Simulation summary

formula	space group	system	measured	functional	entropy (298.15 K) [J/(mol K)]
BaGe$_{2}$	No. 164	-	-	PET-OMAD-S (machine-learned potential)	123.96
ZrSiS	No. 129	-	-	PBEsol	66.33
Sr$_{2}$NCl	No. 166	-	-	LDA	125.64
D022 TaAl$_{3}$	-	-	-	PBEsol	96.16
BaGaGeH	No. 156	-	-	PET-OMAD-S (machine-learned potential)	127.20
wurtzite CuI	-	-	CuI (zincblende, F-43m): standard entropy = 96.6 J/(mol K)	PET-OMAD-S (machine-learned potential)	89.54
YAu$_{2}$	No. 139	-	-	PET-OMAD-S (machine-learned potential)	136.20
wurtzite InSb	-	initially wurtzite	InSb (F-43m): standard entropy = 86.2 J/(mol K) (298.15 K, evaluated compilation)	PBEsol	89.38
rhombohedral GeTe	-	P = 1.5 GPa	GeTe (R3m) at ambient pressure: standard entropy = 89.2 J/(mol K) (298 K)	PBEsol	87.18
PtAl$_{3}$	No. 187	-	-	PET-OMAD-S (machine-learned potential)	122.80
NaBiS$_{2}$	No. 166	-	-	PBEsol	146.32
delafossite CuGaO$_{2}$	-	P = 20 GPa	CuGaO2 (R-3m) at ambient pressure: standard entropy = 83.3 J/(mol K) (298 K)	PET-OMAD-S (machine-learned potential)	77.96